r2SCAN+rVV10 with HSE06 band edges predicts that the PbClF (001)/orthorhombic SrZrO3 (010) heterojunction has a valence offset (film less substrate) of -1.24 eV.
r2SCAN predicts that the Mn5Co6Si (001) surface in Immm (11.9 Å film) has a density of states within about 0.2 eV of the Fermi level of 0.662 states/eV per atom, a spin polarisation near the Fermi level of 38.03 % and a largest spin moment on one atom of 3.703 μB.
When AuCaBi (F-43m) is measured, the volume is 26.80 Å³/atom (diffraction). WC predicts that cubic AuCaBi has a volume of 26.8 Å³ per atom.
r2SCAN predicts that BaIr2In3 in Cmcm has a bulk modulus of 81 GPa.
r2SCAN gives Cs2Ag2Cd2Te3Se in C2 a lowest optical phonon at the zone centre (negative if imaginary) of 28.40 cm⁻¹, a mean electronic relative permittivity of 6.073 and a long-wavelength refractive index (mean over directions) of 2.464.
HSE06 predicts that C4H8B8N2 in C2/c has a calculated band gap of 5.66 eV.
r2SCAN+U predicts that a (010) slab of BiMnO(PO4) in P2_1/c (outermost layer O, subsurface O) has a moment within spheres of topmost atoms (Mn) of 4.13 μB.
r2SCAN+D3(BJ)-ATM gives a 2D sheet of Al3B5N5P3 in Cm (1 layer) (remark: doubtful) a surface ionization energy of 4.93 eV.
HSE06 gives CdGa4P4S in Cm a volume of 21.3 Å³ per atom.
r2SCAN predicts that B1 NpAs has an energy above hull of 0.0 meV/atom, a cohesive energy of 5.02 eV/atom, a density of 9.88 g/cm³ and a formation energy with spin-orbit coupling of -1.342 eV/atom.
r2SCAN predicts that Y6MgNi2 in Immm has an absorption of a small sphere in water (400 to 700 nm) of 19 μm²/μm³ and an absorption of a small sphere in water (700 to 1350 nm) of 5.6 μm²/μm³.
Measurements on Ga2O3 (β, monoclinic, C2/m) find a formation enthalpy of -1089.1 kJ/mol. PBEsol gives alpha-Ga2O3 in R-3c an energy of formation of -1.96 eV per atom.
r2SCAN+DMFT at 600 K with a fixed double counting gives Fe3GaSi2 in P2_12_12_1 (double counting: fixed, bands: r2scan, kelvin: 600) a magnetic ions' share of the states at the poorer edge of the gap by DMFT, taken as 0 if there is no gap or a wide band sets it of 0.00 %.
r2SCAN predicts that Ra3Y2O5Cl2 in I4/mmm has a volume of 21.2 Å³ per atom.
HSE06 gives CaCl2-type PtO2 a lattice thermal conductivity in its best direction at 300 K by the Boltzmann equation in HSE06 of 116.75 W/(m K).
HSE06 gives Na3Ce2NpN6 in C2/m a calculated band gap of 2.41 eV.
r2SCAN+rVV10 gives Cs2TlAg2Br7 in I4/mmm a field gradient Vzz (Cs) of -0.38 ×10²¹ V/m², a field gradient's asymmetry (Cs) of 0.00, a quadrupole coupling size (Cs) of 0.031 MHz, a highest NQR line (Cs) of 0.007 MHz, a field gradient Vzz (Tl) of -1.03 ×10²¹ V/m² and a field gradient's asymmetry (Tl) of 0.00.
r2SCAN gives Y2NiPt4Si3 in P-4m2 a states at Fermi level with spin-orbit coupling of 0.62 per eV per atom and a cohesive energy with spin-orbit coupling of 5.77 eV/atom.
HSE06 predicts that TlBaMoF6 in P-31c has a calculated band gap of 2.81 eV.
r2SCAN gives the Mössbauer signal from 193Ir nuclei in Sr2IrPd3Ga4 in P-4m2 an isomer shift against Ir metal (Ir) of 0.10 mm/s.
r2SCAN+rVV10 gives La3SiN in Pnma a colour CIELAB (L*) of 74, a colour CIELAB (a*) of -2, a colour CIELAB (b*) of 5 and a colour CIELAB (C*) of 5.
r2SCAN predicts that YbPdIn in P-62m has a states at the Fermi level per eV per atom of its element (Yb 5d) of 0.52, a states at the Fermi level per eV per atom of its element (Yb 4f) of 1.17, a states at the Fermi level per eV per atom of its element (Pd 4d) of 0.22, a states at the Fermi level per eV per atom of its element (In 5s) of 0.042 and a states at the Fermi level per eV per atom of its element (In 5p) of 0.72.
r2SCAN predicts that HfFe6P4 in P-6m2 has a net moment of 0.00 μB per atom.
r2SCAN gives TiCuGa in P6_3/mmc a unscreened plasma energy of free electrons of 3.47 eV, a lowest plasmon of 15.56 eV, a sunlight absorbed by an opaque piece of 48 %, a daylight through a 10 nm film of 28 % and a mean interband ε2 from 800 to 2500 nm of 25.